zinc molybdate (ZnMoO4) in C2/m, no. 12 | HSE06 hybrid DFT | calculated smallest valence-to-conduction band separation at the same k-point 5.03 eV | calculated band-gap energy (incl. SOC) 4.93 eV [experiment: ZnMoO4 (P2/c): band gap = 3.17 eV (powder, diffuse reflectance); ZnMoO4 (wolframite, P2/c): band gap = 3.22 eV]
cinnabar (mercury sulfide) | HSE06 hybrid DFT | calculated smallest valence-to-conduction band separation at the same k-point 2.26 eV [experiment: band gap = 2.1 eV (red HgS)]
KLaTc2O6 in Pmn2_1, no. 31 | HSE06 hybrid DFT | calculated smallest valence-to-conduction band separation at the same k-point 2.67 eV | D_calc 6.38 g/cc | E_hull (compound itself excluded from the hull) 33 meV atom⁻¹
CsRbK2Ge9 in I4mm, no. 107 | r²SCANh | calculated smallest valence-to-conduction band separation at the same k-point 1.97 eV | D_calc 3.69 g/cc | E_hull (compound itself excluded from the hull) 43 meV atom⁻¹
HfAs2O7 in C2/c | HSE06 hybrid DFT | calculated smallest valence-to-conduction band separation at the same k-point 6.01 eV | calculated band-gap energy (incl. SOC) 6.01 eV | calculated smallest direct gap including spin–orbit coupling (SOC) 6.01 eV
Sr2BN2H in Pnma | HSE06 hybrid DFT | calculated smallest valence-to-conduction band separation at the same k-point 4.10 eV | calculated band-gap energy (incl. SOC) 4.08 eV
post-perovskite calcium iridate | HSE06+D3 | calculated smallest valence-to-conduction band separation at the same k-point 1.48 eV
Rb2ScInTe4 in I-42m, no. 121 | HSE06 hybrid DFT | calculated smallest valence-to-conduction band separation at the same k-point 2.76 eV | calculated band-gap energy (incl. SOC) 2.58 eV | calculated smallest direct gap including spin–orbit coupling (SOC) 2.58 eV
LiTbS2 in R-3m, no. 166 | r2SCAN meta-GGA (remark: 4f levels left out) | calculated smallest valence-to-conduction band separation at the same k-point 3.27 eV
TbTmS4 in Cm | HSE06 hybrid DFT (remark: 4f levels left out) | calculated smallest valence-to-conduction band separation at the same k-point 3.08 eV
Na6AuF12 in P-1 | r2SCAN meta-GGA | calculated smallest valence-to-conduction band separation at the same k-point 1.12 eV | calculated band-gap energy (incl. SOC) 1.11 eV
RbAgCdS2 in Cmme, no. 67 | HSE06 hybrid DFT | calculated smallest valence-to-conduction band separation at the same k-point 2.96 eV | calculated band-gap energy (incl. SOC) 2.74 eV
RbFeCl3 in C2/c, no. 15 | HSE06 hybrid DFT | calculated smallest valence-to-conduction band separation at the same k-point 3.64 eV
CsCe2Br7 in Pnma, no. 62 | r²SCAN+U | calculated smallest valence-to-conduction band separation at the same k-point 1.91 eV
Ba3FeO4 in R-3c, no. 167 | r²SCAN+U | calculated smallest valence-to-conduction band separation at the same k-point 2.69 eV
GdErCl6 in C2, no. 5 | HSE06 hybrid DFT (remark: 4f levels left out) | calculated smallest valence-to-conduction band separation at the same k-point 5.93 eV